{"compound": "chalcopyrite CuInTe₂", "method": "r2SCAN", "bulk modulus K [GPa]": 49, "measured": "bulk modulus 36 GPa (chalcopyrite)"}
{"compound": "B₇ReSc₃", "space_group": "#63", "method": "r2SCAN", "formation enthalpy [eV per atom]": -0.81}
{"compound": "Tl3La2ScTe6", "space_group": "C2/m", "method": "r2SCAN+rVV10", "Vzz at the La nucleus [×10²¹ V/m²]": 1.81, "La quadrupolar asymmetry parameter ηQ": 0.43, "magnitude of e²qQ/h at the La site [MHz]": 9.03, "highest La NQR frequency [MHz]": 1.90, "Vzz at the Sc nucleus [×10²¹ V/m²]": 0.67, "Sc quadrupolar asymmetry parameter ηQ": 0.88}
{"compound": "Cs₃InMgSn₃", "space_group": "#62", "system": "(011)-oriented surface", "method": "r2SCAN", "remark": "may be polar", "surface energy per unit area [J/m^2]": 0.25}
{"compound": "Sr4MgZn", "space_group": "P4/mmm", "system": "(101) surface, ending in Sr over Sr and MgZn", "method": "r2SCAN", "surface energy per unit area [J/m^2]": 0.58}
{"compound": "FGd₃O₁₂Se₄", "space_group": "#186", "method": "HSE06", "computed direct gap Eg^dir [eV]": 5.59}
{"compound": "Al₅Bi₃InP₃", "space_group": "#156", "method": "r2SCAN", "atomic volume [Å³/atom]": 26.7}
{"compound": "Ge₃LaPt", "space_group": "#107", "system": "+3% strain applied along the [001] axis", "method": "MACE-MPA-0 (machine-learned potential)", "atomic volume [Å³/atom]": 20.9}
{"compound": "Cl₃Cs₂IPb", "space_group": "#107", "method": "PBEsol", "direction-averaged optical dielectric constant": 3.493, "orientationally averaged refractive index in the long-wavelength limit": 1.869}
{"compound": "Ca2NbN3", "space_group": "Cmc21", "method": "r2SCAN", "Ca RMS displacement per axis at 0 K [Å]": 0.047, "Nb RMS displacement per axis at 0 K [Å]": 0.033, "N RMS displacement per axis at 0 K [Å]": 0.057}
{"compound": "BaFPZn", "space_group": "#129", "system": "La incorporated on the Ba sublattice", "method": "HSE06", "remark": "further charges may be stable", "E(+1/0) - E_VBM [eV]": 1.21, "E_CBM - E(+1/0) [eV]": 0.01}
{"compound": "Ba₅O₂P₂", "space_group": "#46", "method": "r2SCAN+rVV10 and r2SCAN", "C44 [GPa]": 23.4, "C55 [GPa]": 15.8, "C66 [GPa]": 20.0}
{"compound": "MoSeTe", "space_group": "P-3m1", "system": "on the lattice of ZrSeTe", "method": "r2SCAN+rVV10", "softest optical mode frequency at q = 0 (negative if unstable) [cm^-1]": 15.74}
{"compound": "W3Fe", "space_group": "P4/mmm", "method": "r2SCAN+DMFT at 600 K with a fixed double counting, paramagnetic", "DMFT gap in the paramagnetic phase [eV]": 0.0, "largest equal-time local moment ⟨m_z²⟩^(1/2) from dynamical mean-field theory (DMFT) [μ_B]": 2.11, "largest PM-state long-lived site magnetic moment along one axis calculated with DMFT [μ_B]": 1.26}
{"compound": "amorphous Si67B33 oxide", "method": "r2SCAN+rVV10", "remark": "a learned potential made the glass", "harmonic cV at 100 K [J/g·K]": 0.283, "harmonic cV at 150 K [J/g·K]": 0.433, "harmonic cV at 200 K [J/g·K]": 0.563, "harmonic cV at 250 K [J/g·K]": 0.675, "harmonic cV at room temperature [J/g·K]": 0.771, "harmonic cV at 400 K [J/g·K]": 0.923}
{"compound": "RuTaZr", "space_group": "#63", "method": "r2SCAN", "reflectivity at 450 nm [%]": 55, "reflectivity at 550 nm [%]": 60, "reflectivity at 633 nm [%]": 61, "reflectivity at 650 nm [%]": 61}
{"compound": "AsBIn₅N₅", "space_group": "#8", "method": "r2SCAN", "crystallographic density Dx [g cm⁻³]": 6.119, "mean nearest-neighbour distance [Å]": 1.991, "unit cell dimension a [Å]": 18.39, "length of lattice vector b [Å]": 3.597, "cell parameter along the c axis [Å]": 6.128, "cell angle beta (conventional cell) [°]": 102.3}
{"compound": "AgP₂", "space_group": "#14", "method": "r2SCAN", "shear elastic modulus [GPa]": 29, "Young's modulus [GPa]": 78}
{"compound": "AlGa₆Pd", "space_group": "#12", "method": "r2SCAN", "ε2^inter(3 eV)": 14, "ε2^inter(5 eV)": 5.5}
{"compound": "CdSe₄Te₂Zn₅", "space_group": "#157", "system": "-1.6% equibiaxial strain in (0001)", "method": "r2SCAN", "hole effective mass mh* harmonically averaged over directions [m0]": 0.296, "E_strained − E_unstrained [meV atom⁻¹]": 5.176, "half-trace of the in-plane stress tensor (compression negative) [GPa]": -1.956}
{"compound": "CuNpTe₃Tl", "space_group": "#63", "method": "r2SCAN+rVV10", "average Bader volume of Tl [Å^3]": 30.5, "average Bader volume of Cu [Å^3]": 16.0, "average Bader volume of Np [Å^3]": 21.7, "average Bader volume of Te [Å^3]": 38.3}
{"compound": "CuF₆Ti", "space_group": "#139", "method": "r2SCAN", "hole effective mass in the ab plane [m0]": 8.8, "hole effective mass along the c axis [m0]": 1.0}
{"compound": "monoclinic Ga₂Se₃", "system": "+1% strain applied along the [001] axis", "method": "PBEsol", "atomic volume [Å³/atom]": 24.6, "measured": "unstrained Ga2Se3 (Cc): volume 24.56 Å³/atom (diffraction)"}
{"compound": "AlFe₃Ta₂", "space_group": "#194", "method": "r2SCAN", "magnitude of the Ta spin magnetic moment with spin-orbit coupling [μ_B]": 0.21, "magnitude of the Fe spin magnetic moment with spin-orbit coupling [μ_B]": 2.17}